First-principles data

Crystal, Symmetry, System, Theory, V/N [Å³/atom], experimental value
C5H11MnNO6, Cc, -, r2SCAN+U+rVV10, 9.2, volume = 9.50 Å³/atom (diffraction)
Na3AlBr6, Cmc21, -, r2SCAN+rVV10, 30.1, -
W4N3, Cmmm, -, r2SCAN-L, 11.2, -
ErInSnCl6, P312, -, r2SCAN+rVV10, 31.4, -
KGdBeF6, P21/m, -, r2SCAN, 13.5, -
MgPdZn2Ga, Cmcm, -, r2SCAN, 16.0, -
Zr6FeCd5, Immm, -, SevenNet-l3i5 (machine-learned potential), 21.3, -
Mg2Rh2Zn, P4/mbm, -, r2SCAN, 16.0, -
Ti2PtPdCu2Al2, P-4m2, -, SG4, 14.1, -
Sr2InRhO5, Cmc21, -, r2SCAN, 13.9, -
Ba2ScO3, Immm, [001] axis strained uniaxially by +0.75%, rev-vdW-DF2, 18.9, -
In4N2PBi, P3m1, -, MS1, 22.4, -
Mg3RhAg2, P4/mmm, -, r2SCAN, 16.9, -
BaAgAu2Ga, I-4m2, -, r2SCAN, 23.9, -
Ba2PtZrO6, Fm-3m, -, r2SCAN, 13.8, -
CaY5Ag3, Amm2, -, PET-OMat-S (machine-learned potential), 27.9, -